Simulation summary

Within r2SCAN, HoNiPb5 (space group Pm) is found to have a formation energy of -0.2 eV/atom.

Within r2SCAN, Zr3CdC (space group Pm-3m) is found to have a formation energy of -0.6 eV/atom.

Within r2SCAN, CoRhZnAl (space group F-43m) is found to have a formation energy of -0.5 eV/atom.

Within rev-vdW-DF2, Ba1 In1 Pd1 Sn2 (space group I4mm) is found to have a formation energy of -0.6 eV/atom.

Ca1 Sc2 Te4 (space group P2/m) was studied in r2SCAN, where its formation energy equals -1.6 eV/atom.

Within r2SCAN, Zr2TiGe3N8 (space group P21/m) is found to have a formation energy of -0.9 eV/atom.

Within r²SCAN+rVV10, Cs1 Mn1 Na1 Se3 (space group P21/m) is found to have a formation energy of -1.0 eV/atom.

Within r2SCAN, Ge2 O12 Y5 (space group C2/m) is found to have a formation energy of -3.1 eV/atom.

Within r2SCAN, La2NF (space group R-3m) is found to have a formation energy of -2.3 eV/atom.

Within r2SCAN, Ga4 Ir5 Ta1 (space group P4/mmm) is found to have a formation energy of -0.5 eV/atom.

Eu2 Pt3 Si5 (space group Ibam) was studied in r2SCAN, where its formation energy equals -1.0 eV/atom.

Al1 Cl3 (space group C2/m) was studied in r²SCAN+rVV10, where its formation energy equals -1.9 eV/atom. In the lab, it shows a formation enthalpy of -705.5 kJ/mol (298 K, Kubaschewski thermochemical tables).

Within r2SCAN, CaPt2Al3 (space group C2/m) is found to have a formation energy of -1.0 eV/atom.

Within optB86b-vdW, Au3 Ba4 Ge20 (space group Pm-3n) is found to have a formation energy of -0.4 eV/atom.

As4 Ir3 Pt1 Sr2 (space group P-4m2) was studied in r2SCAN, where its formation energy equals -0.7 eV/atom.

NaBiP4O12 (space group P21/c) was studied in r2SCAN, where its formation energy equals -2.2 eV/atom.

Ga1 Rh2 Zn1 (space group Fm-3m) was studied in r2SCAN, where its formation energy equals -0.7 eV/atom.

Within r2SCAN, Ca2IrSi2 (space group C2/m) is found to have a formation energy of -0.8 eV/atom.

Within r2SCAN, Ag2HfTiO5 (space group P1) is found to have a formation energy of -2.4 eV/atom.

Within r²SCAN+rVV10, Mg3O2(SeO3) (space group P-1) is found to have a formation energy of -2.3 eV/atom.

Ag1 Cu1 Ge1 Te4 Zn1 (space group I-4) was studied in r2SCAN, where its formation energy equals -0.2 eV/atom.

Al2 Ba1 P4 Sr2 (space group C2/m) was studied in r²SCAN+rVV10, where its formation energy equals -1.1 eV/atom.

Within r²SCAN+rVV10, Br2 Cl4 Na2 Pu1 (space group C2/m) is found to have a formation energy of -2.0 eV/atom.

La1 Pt5 Si3 (space group Cmcm) was studied in r2SCAN, where its formation energy equals -1.0 eV/atom.

Within r2SCAN, La4CuZnRh2O12 (space group P-1) is found to have a formation energy of -2.4 eV/atom.

N2 Pr4 Se3 (space group C2/c) was studied in r2SCAN, where its formation energy equals -2.0 eV/atom.

K2Pu2O7 (space group P21/m) was studied in r²SCAN+U, where its formation energy equals -2.6 eV/atom.

Within r2SCAN, Cu1 Li1 O4 Sb1 (space group Imma) is found to have a formation energy of -1.5 eV/atom.

Ca2 Co2 N1 Si1 (space group Immm) was studied in r2SCAN, where its formation energy equals -0.6 eV/atom.

Within optB86b-vdW, NbO (space group P-6m2) (remark: doubtful: it includes the strain energy of another functional's geometry) is found to have a formation energy of -1.7 eV/atom. When NbO (Pm-3m) is measured, the formation enthalpy is -419.7 kJ/mol (298 K, Kubaschewski thermochemical tables).

Ca2Co2GaC (space group Immm) was studied in r2SCAN, where its formation energy equals -0.2 eV/atom.

Within HSE06+D3, Tl3VS4 (space group I-43m) is found to have a formation energy of -0.6 eV/atom.